Formula; Symmetry; System; Theory; Remark; Result; observed
Fe-Rh compound FeRh₈; P-3m1, #164; -; DFT-r2SCAN; -; "density 11.92 g/cm³; energy above competing phases 46 meV/atom; cohesive energy 5.37 eV/atom; states at Fermi level 1.21 per eV per atom"; -
Ti-Cu compound TiCu₂; Cmcm, #63; -; DFT-r2SCAN; -; "density 7.38 g/cm³; energy above competing phases -9 meV/atom; cohesive energy 4.29 eV/atom; states at Fermi level 0.30 per eV per atom"; -
LaCu3Ni4O12; Im-3; double counting: following, kelvin: 600; PBEsol+DMFT at 600 K; -; magnetic ions' share of the states at the poorer edge of the gap by DMFT, taken as 0 if there is no gap or a wide band sets it 0.0 %; -
Li-Ca-Al compound LiCa₂Al; P4/mmm, #123; -; DFT-PBEsol; -; formation energy -0.11 eV per atom; -
ZrNi3; Pm-3m; -; AM05; without LO-TO splitting; highest zone-center phonon 253 cm⁻¹; -
CoNiGeSi; Pmm2, #25; -; DFT-PBE; -; volume 12.3 Å³ per atom; -
BeZnS₂ (beryllium zinc sulfide); P3m1, #156; uniaxially strained by +1% along [0001]; PET-OMAD-S (machine-learned potential); -; "mean lattice thermal conductivity at 300 K 31.40 W/(m K); lattice thermal conductivity across the c axis at 300 K 34.55 W/(m K); lattice thermal conductivity along the c axis at 300 K 25.10 W/(m K); mean lattice thermal conductivity at 300 K with a single isotope of each element 34.01 W/(m K)"; -
Tl₃TaS₄ (thallium tantalum sulfide); Pmn2₁, #31; -; DFT-HSE06; -; computed least direct gap 2.83 eV; Tl3TaS4 (I-43m): band gap = 2.7 eV (optical absorption edge)
YbCo₆Ge₆ (ytterbium cobalt germanide); P6/mmm, #191; -; DFT-r2SCAN; the magnetic order is undecided; "largest atomic moment 0.67 μB; magnetisation 0.03 T; size of the spin polarisation at Fermi level 48 %; lead of parallel spins over the best other order -2 meV per magnetic atom"; -
H|Si3|Br at −2.6% strain with 5×10¹² electrons per cm²; -; -; LDA (rigid bands); -; Stark shift of the gap -54 meV; -
magnesium germanium nitride (MgGeN₂); R3m, #160; -; DFT-PBE; -; lowest optical phonon at the zone centre (negative if imaginary) 152.4 cm⁻¹; -
RbK₂Mo₃As₃ (rubidium potassium molybdenum arsenide); P2₁/m, #11; -; DFT-r2SCAN; -; magnetic moment 0.00 μB per atom; -
barium disulfide (BaS₂); I4/mcm, #140; -; r²SCAN+rVV10 with independent particles and HSE06's gap, at long wavelengths; -; "long-wave birefringence by independent particles 0.174; long-wave refractive index by independent particles 2.23"; -
Li-Tl-In compound Li₂TlIn; Fm-3m, #225; -; DFT-r2SCAN; -; formation energy -0.29 eV per atom; -
F–Si(O)–Si–CH3 dimers at +1% strain; -; -; DFT-PBE; -; "strain and crowding energy 0.87 eV per dimer; ionisation energy 5.03 eV"; -
In₄P₃As; Cm, #8; (0 1 0) slab, slab thickness = 4.2 Å; DFT-r2SCAN; -; "mean distance to the nearest neighbour 2.499 Å; distance between the film's outermost nuclei 2.905 Å; shortest distance between two atoms 2.484 Å"; -